Calculated properties

Task: estimate the r2SCAN meta-GGA result for Hf1 Pd1 Si1 in F-43m, #216.
Answer: incompressibility 159 GPa

Q: What does PET-OMAD-S (machine-learned potential) give for hexagonal lanthanum sesquioxide in P-3m1, #164 (remark: doubtful: it relaxed to a cell whose proportions differ from the given one's by over 8%)?
A: The polycrystalline shear modulus in the Voigt-Reuss-Hill approximation is 94.07 GPa, the Hill Young's modulus EH is 233.0 GPa, the single-crystal elastic constant C11 is 346.2 GPa, the single-crystal elastic constant C12 is 68.61 GPa, the single-crystal elastic constant C13 is 92.08 GPa and the single-crystal elastic constant C33 is 184.7 GPa.

Q: What does r2SCAN meta-GGA give for Bi4 Cd3 Hg1 in P21, #4?
A: The ρ_calc is 8.86 g/cc, the E_hull (compound itself excluded from the hull) is 37 meV atom⁻¹, the cohesive energy (E_coh) is 1.56 eV atom⁻¹ and the N(EF) is 0.082 per eV per atom.

Task: estimate the PET-OMat-S+D3(BJ) (machine-learned potential) result for a sheet of AlOF in Pmmn (1 layer).
Answer: cleaving energy 0.4 J/m²

In the lab, Mn2(SO4)3 (phase not stated) shows a density of 3.24 g/cm³ (specific gravity).
Q: What does r2SCAN+U give for Mn2(SO4)3 in P-1?
A: The ρ_calc is 3.04 g/cc.

Task: estimate the r2SCAN+rVV10 result for Ag1 I2 Na1 in P3m1, #156.
Answer: ρ_calc 4.17 g/cc, E_hull (compound itself excluded from the hull) 86 meV atom⁻¹ and cohesive energy (E_coh) 2.59 eV atom⁻¹

Task: estimate the r2SCAN, from the optical spectrum result for In1 Sr1 Tl2 in P4/mmm, #123.
Answer: Drude plasma frequency 7.26 eV

Task: estimate the r2SCAN meta-GGA result for Ca1 F6 Hf1 in Cmcm, #63.
Answer: computed band gap Eg 8.3 eV

Q: What does PBEsol+DMFT at 600 K with a fixed double counting, paramagnetic give for Co1 P1 Zr4 in P4/mcc, #124 (double counting: fixed, kelvin: 600)?
A: The DMFT-calculated electronic gap of the paramagnet is 0.0 eV, the m*/m_DFT from DMFT is 1.0, the DMFT electronic specific heat coefficient per formula unit is 13.5 mJ/(mol K²), the largest long-lived local moment along one axis in paramagnetic DMFT is 0.1 μ_B and the maximum DMFT instantaneous local moment √⟨m_z²⟩ is 1.45 μ_B.

Q: What does r2SCAN+U give for O6 Sr2 Ta1 V1 in P4/mbm, #127?
A: The ρ_calc is 6.72 g/cc and the E_hull (compound itself excluded from the hull) is 14 meV atom⁻¹.

Task: estimate the PET-OMAD-S (machine-learned potential) result for C1 N3 Ta1 V2 W1 in P3m1, #156 (remark: without LO-TO splitting).
Answer: top zone-centre optical mode 708 1/cm

When unstrained CoAl (Pm-3m) is measured, the band gap is 0 eV (metallic, no gap).
Task: estimate the r2SCAN meta-GGA result for B2 cobalt monoaluminide (-2% strain applied along the [001] axis).
Answer: computed band gap Eg 0.0 eV

Task: estimate the an optimally tuned hybrid (PBE-based, with a spin-orbit correction) result for Br6 Sn1 Tl2 in Fm-3m, #225.
Answer: computed band gap indirectness (E_dir − Eg) from the optimally tuned hybrid 0.00 eV

Task: estimate the r2SCAN with the coupling to phonons result for F1 Nb4 O5 Rb1 in P4/mmm, #123.
Answer: electronic specific heat coefficient γ calculated with r2SCAN 5.65 mJ/(mol K²)

Measurements on MnF3 (triclinic, distorted rhombohedral, P-1) find a density of 3.66 g/cm³ (powder, X-ray diffraction).
Task: estimate the r2SCAN+U result for manganic fluoride in P6/mmm, #191.
Answer: ρ_calc 3.02 g/cc, E_hull (compound itself excluded from the hull) 33 meV atom⁻¹ and N(EF) 0.16 per eV per atom

Task: estimate the PET-OMat-S (machine-learned potential) result for Al2 As2 Ga1 P1 in P3m1, #156.
Answer: heat of formation -0.5 eV atom⁻¹

Task: estimate the DFT (PBE) result for Mo1 Na4 O5 in P-1, #2.
Answer: net magnetic moment μ 0.0 μ_B/atom

Measurements on InTe (Fm-3m) find a volume of 29.22 Å³/atom (diffraction).
Task: estimate the vdW-DF3-opt2 result for indium(II) telluride in P63/mmc, #194.
Answer: V/N 36 Å³ per atom

Task: estimate the r2SCAN meta-GGA result for Sc2Si in P63/mmc.
Answer: density of states within about 0.2 eV of the Fermi energy 1.194 states/eV per atom

Q: What does r2SCAN meta-GGA give for RbNaTa2O6 in Amm2?
A: The computed minimum direct band gap is 3.02 eV.

Task: estimate the r2SCAN+rVV10 result for BaUO4 in R-3m.
Answer: V/N 15 Å³ per atom

Task: estimate the WC result for Ge1 Mo1 in P-6m2, #187.
Answer: density of states within about 0.2 eV of the Fermi energy 0.377 states/eV per atom and Fermi velocity averaged over the Fermi surface 4.203 10⁵ m/s

Task: estimate the r2SCAN meta-GGA result for a Ce2 Cu1 Ni1(110) slab in Fm-3m, #225.
Answer: electron work function 2.6 eV

Q: What does r2SCAN+rVV10 give for Ba2 Gd1 Na1 Te4 in I4/mmm, #139?
A: The computed band gap Eg is 1.7 eV.